{"formula": "Sr11Ag4In9", "sg": "Cmmm", "xc": "r²SCAN", "magnetic moment [μB/atom]": 0.00}
{"formula": "C5H12CdCl3N", "sg": "Cc", "measured": "volume 11.19 Å³/atom (233 K, diffraction)", "xc": "r2SCAN+rVV10", "mean atomic volume [Å³/atom]": 10.4}
{"formula": "CdPo", "sg": "F-43m", "measured": "density 7.2 g/cm³ (sphalerite)", "xc": "HSE06+D3", "theoretical direct gap Eg^dir [eV]": 0.27, "theoretical band gap with SOC [eV]": 0.00, "density ρ [g/cm^3]": 7.34, "decomposition energy ΔEd (compound minus competing phases) [meV per atom]": -139}
{"formula": "AgVP2O7(10-1)", "sg": "P2_1/c", "case": "top layer O (out of PO), then O, P (out of PO), O, O, P, 3 O, AgV, AgV, 3 O, P, O, O and PO", "xc": "r2SCAN+U", "local moment on the vanadium atoms nearest the surface [μB]": 1.52}
{"formula": "Rb3Ac2PaS6", "sg": "C2/m", "xc": "r2SCAN+rVV10", "DOS at the Fermi level (SOC included) [per eV per atom]": 0.59}
{"formula": "film of cubic Rh2P(110) on orthorhombic AlGaN2(100) [wurtzite (11-20)]", "xc": "r2SCAN+rVV10 with HSE06 band edges", "remark": "this method failed a lab check: a barrier's change between two metals on one substrate", "φBn [eV]": 2.25, "φBp [eV]": 2.13}
{"formula": "Ca2Pd3Ga9", "sg": "C2/c", "xc": "r²SCAN", "worst-axis resistivity scaling figure of merit ρ0 × λ [×10⁻¹⁶ Ω m²]": 43.9}
{"formula": "Ga2AlB2As5", "sg": "Cm", "case": "+1% biaxial strain in the (010) plane, other dimensions held", "xc": "HSE06", "theoretical band gap [eV]": 1.17}
{"formula": "ScxMo1−xN (x = 0.75)", "sg": "Fm-3m", "case": "chemically disordered alloy", "xc": "r²SCAN", "average sphere-integrated spin moment magnitude per Mo atom [μB]": 0.51}
{"formula": "Zr3Fe2Ir", "sg": "P4/mmm", "case": "(110) surface, 9.0 Å film", "xc": "SOGGA", "remark": "doubtful: it includes the strain energy of another functional's geometry", "surface energy [J m⁻²]": 2.17}
{"formula": "Na2Tl3OsO6", "sg": "C2/m", "xc": "r²SCAN", "EFG tensor eigenvalue Vzz for Na [×10²¹ V/m²]": -1.12, "asymmetry parameter of the electric field gradient at Na": 0.83, "size of the Na NMR quadrupolar coupling CQ [MHz]": 2.82, "highest Na NQR frequency [MHz]": 1.56}
{"formula": "Y4BiN3", "sg": "P6_3/mmc", "xc": "r²SCAN", "distance between the nearest yttrium and nitrogen atoms [angstrom]": 2.36, "distance between the nearest yttrium and bismuth atoms [angstrom]": 3.24}